Computed values

We ran PBE on CN2Nb2Ti [P-6m2] and found that its volume is 10.8 Å³ per atom.

In experiments on InSc3 (P63/mmc), the volume is 23.13 Å³/atom (diffraction). We ran vdW-DF-C09 on Cu3Au-type InSc3 and found that its volume is 22.2 Å³ per atom.